wurtzite CdTe (P63mc), at 4.5 GPa; HSE06@PBE; calculated bandgap 1.69 eV; vs experiment: CdTe (P63mc): band gap = 1.47 eV (film, UV-Vis absorption)
La2Co3 (P-3m1); DFT (r2SCAN); maximum magnetic moment on an individual atom 1.89 μB; magnetisation μ_0M 0.49 T; absolute spin polarisation at the Fermi level 19 %; energy of the lowest non-ferromagnetic order relative to the ferromagnetic state 39 meV per magnetic atom; vs experiment: La2Co3 (Cmce): ordered moment = 0.35 μB (powder, for Co, neutron diffraction)
zinc-blende ZnS (F-43m), at 5 GPa; PET-OMAD-S (machine-learned potential); polycrystalline P-wave velocity 5.624 km/s; transverse wave speed c_T in a polycrystalline solid 2.689 km/s; θ_D from elastic constants 342.7 K; vs experiment: ZnS (F-43m) at ambient pressure: transverse speed of sound = 2.78 km/s (from the shear modulus and density); ZnS (sphalerite, F-43m) at ambient pressure: longitudinal speed of sound = 5.38 km/s (isotropic polycrystal average); ZnS (zincblende, F-43m) at ambient pressure: Debye temperature = 315 K
RbBF4 (R3m); DFT (r2SCAN); magnetization M 0.00 μ_B/atom